monoclinic C6H6BrNO2 (space group P21/c, No. 14) was studied in r²SCAN+rVV10, where its splitting of the top two valence bands equals 0.00 eV.
Within PBEsol, monoclinic Sc5HfN5 (space group C2/m, No. 12) is found to have a minimum eigenvalue of the electron-phonon resistivity tensor ρe-ph at room temperature of 16.15 micro-ohm cm, a resistivity anisotropy ρ_max/ρ_min of 1.29, an electron-phonon resistivity at 77 K in the Ziman approximation of 0.76 micro-ohm cm, a phonon-limited TCR at room temperature of 0.504 % per K, a Drude scattering time τ at room temperature of 18.3 fs and a PBEsol plasma energy of 3.88 eV.
tetragonal SrCaO2 (space group P4/mmm, No. 123) (superlattice with a 1 + 1 repeat) was studied in r2SCAN, where its density equals 4.223 g/cc, its mean nearest-neighbour (NN) spacing equals 2.502 Å, its lattice parameter a equals 3.542 Å, its lattice parameter c equals 5.005 Å, its mean bond length at the Sr site for 6-fold coordination equals 2.504 Å and its mean bond length at the Ca site for 6-fold coordination equals 2.504 Å.
orthorhombic PbIn2S4 (space group Pnma, No. 62) was studied in r²SCAN+rVV10, where its average volume per atom equals 22.2 Å^3/atom. Measurements on PbIn2S4 (Pnma) find a volume of 22.13 Å³/atom (diffraction).
C18H10S4 (space group P-1) was studied in r²SCAN+D3(BJ), where its average volume per atom equals 12.0 Å^3/atom.
Within r²SCAN+rVV10, rhombohedral Ba3Au2 (space group R-3m, No. 166) is found to have an average volume per atom of 43.1 Å^3/atom.
Within r²SCAN+rVV10, K6PdAs2 (space group R-3m) is found to have an energy above the hull (EAH) of 6 meV/atom, an atomisation energy per atom of 2.20 eV atom⁻¹ and a density of 2.88 g/cc.
orthorhombic Na3TaSe2S2 (space group Fmm2, No. 42) was studied in HSE06, where its CBM effective mass equals 0.99 m₀.
cubic CaZrF6 (space group Fm-3m, No. 225) was studied in r2SCAN, where its bulk modulus K equals 61 GPa. As measured, it has a bulk modulus of 37 GPa (300 K).
tetragonal YMg3Rh4 (space group P4/mmm, No. 123) was studied in r2SCAN, where its modulus of elasticity in shear equals 58.9 GPa, its tensile modulus equals 152 GPa, its Poisson ratio equals 0.29, its density equals 7.42 g/cc, its bulk modulus equals 123 GPa and its universal anisotropic index equals 0.04.
Within r2SCAN, monoclinic Ti2V2Ga (space group C2/m, No. 12) (remark: With all its spins parallel, the crystal lies 54 meV per spin above this order in r2SCAN, which is far less than in the model. So its spins don't follow the model, and none of these values can be relied on) is found to have a Weiss temperature of -762 K.
Within r2SCAN, hexagonal Ba3ZnRu2O9 (space group P63/mmc, No. 194) is found to have a 5p orbital population per Ba atom (occupied states) of 5.9, a normalized first moment of the occupied Ba 5p projected density of states about the VBM of -11.15 eV, a 3d orbital population per Zn atom (occupied states) of 9.9, a normalized first moment of the occupied Zn 3d projected density of states about the VBM of -5.08 eV, a 4d orbital population per Ru atom (occupied states) of 5.6 and a normalized first moment of the occupied Ru 4d projected density of states about the VBM of -4.08 eV.
cubic Ni7Sn (space group Fm-3m, No. 225) was studied in PBEsol, where its computed energy gap equals 0.00 eV.
Within r²SCAN+rVV10 with HSE06 band edges, the Cu3NbSe4(100)/Ge(100) interface is found to have a band offset VBM(Cu3NbSe4) − VBM(Ge) of -0.97 eV and a band offset CBM(Cu3NbSe4) − CBM(Ge) of 0.51 eV.
Within r2SCAN, a tetragonal AgHg2BSe4(103) slab (space group I-4, No. 82) is found to have a surface energy of 0.24 J m-2.
Within r²SCAN+rVV10 with HSE06 band edges, a PtSi(101)/TiS2(0001) Schottky contact (remark: this method failed a lab check: a barrier's change between two metals on one substrate) is found to have an electron barrier height of 0.235 eV and a hole barrier height of 0.379 eV.
Within r2SCAN, LaPd2SnBi (space group P4/nmm) is found to have an average volume per atom of 23.6 Å^3/atom.
Within r²SCAN+SOC, tetragonal Ti3Zn2Sn (space group P4/mmm, No. 123) (lattice fixed to that of Ti3Zn2Ga) is found to have a DOS near EF (about ±0.2 eV) of 0.781 states/eV per atom.
Within LDA, TiWGe (space group P4/nmm) (remark: doubtful: it includes the strain energy of another functional's geometry) is found to have a ΔHf of -0.34 eV atom⁻¹.
α-KNO3 was studied in HSE06+D3, where its computed energy gap equals 5.10 eV.
Within r2SCAN, hexagonal Zr3Ir2CuAl3 (space group P-62m, No. 189) is found to have a Bader volume averaged over Zr sites of 13.6 Å^3, a Bader volume averaged over Ir sites of 28.8 Å^3, a Bader volume averaged over Cu sites of 24.2 Å^3 and a Bader volume averaged over Al sites of 10.4 Å^3.
Within r2SCAN, orthorhombic SrLu2O4 (space group Pnma, No. 62) is found to have a strongest infrared line wavenumber of 264 1/cm, an integrated intensity of the strongest infrared absorption band of 1794 km/mol, a total intensity of the IR-active modes of 5205 km/mol and a highest infrared-active longitudinal optical mode frequency of 624 1/cm.
Ti3V2Mo3 (space group Immm) was studied in r2SCAN, where its EFG tensor eigenvalue Vzz for V equals 1.63 ×10²¹ V/m², its electric field gradient asymmetry η at the vanadium nucleus equals 0.53, its V quadrupolar coupling constant CQ (absolute value) equals 2.05 MHz and its highest nuclear quadrupole resonance frequency of vanadium equals 0.427 MHz.
Within r2SCAN, CdHg3Mg2O6 (space group P1) is found to have a computed energy gap of 0.25 eV.
Within r²SCAN+rVV10, amorphous silicon-boron-nitrogen-hydrogen (23 at.% Si, 42 at.% B, 12 at.% N and 23 at.% H, 1.703 g/cm3) (remark: a learned potential made the glass) is found to have a p of -1.5 GPa.
rhombohedral Zr2Pt2GeSn (space group R3m, No. 160) was studied in PET-MAD-S 1.6 (machine-learned potential), where its stiffness matrix element C44 equals 48.68 GPa, its Poisson's ratio νH in the Hill approximation equals 0.325, its aggregate compressional wave velocity VP equals 4.471 km s⁻¹, its aggregate shear-wave velocity VS equals 2.275 km s⁻¹ and its θD from elastic constants equals 276.7 K.
Within PBEsol, tetragonal Pd3In2 (space group I4/mmm, No. 139) (lattice fixed to that of Pd3Al2) is found to have a DOS near EF (about ±0.2 eV) of 0.312 states/eV per atom.
Within r²SCAN+rVV10, tetragonal Fr2UTe4 (space group I4/mmm, No. 139) is found to have an EFG tensor eigenvalue Vzz for Fr of 0.07 ×10²¹ V/m² and an electric field gradient asymmetry η at the francium nucleus of 0.00.
Within r2SCAN, monoclinic Mo2Al8Si (space group C2/m, No. 12) is found to have an average volume per atom of 16.0 Å^3/atom.
Within r2SCAN, monoclinic TaV2Ga2 (space group C2/m, No. 12) is found to have a Bader volume averaged over Ta sites of 17.0 Å^3, a Bader volume averaged over V sites of 12.1 Å^3 and a Bader volume averaged over Ga sites of 16.4 Å^3.
Within r2SCAN, orthorhombic TaVMo2 (space group Pmma, No. 51) is found to have a DOS at EF of 0.66 per eV per atom.
tetragonal Ba2CuIrO6 (space group I4/mmm, No. 139) was studied in r2SCAN, where its shortest Ir–O bond length equals 1.93 Å, its shortest Cu–O bond length equals 1.98 Å and its shortest Ba–O bond length equals 2.78 Å.